## Ca4Ag3Sn (Pm, #6)
r²SCAN results
mean atomic volume: 28 Å3/atom

## Ta2C (R-3m, #166)
r²SCAN+D4 results
mean atomic volume: 14 Å3/atom
observed: Ta2C (P-3m1): volume = 13.77 Å³/atom (293 K, diffraction)

## LuNb2Al4 (I4/mmm, #139), +2% (001) biaxial strain
vdW-DF2 results
mean atomic volume: 20 Å3/atom

## Hf2SnSb3 (P-4m2, #115), +1.5% (100) biaxial strain
HSE results
mean atomic volume: 24 Å3/atom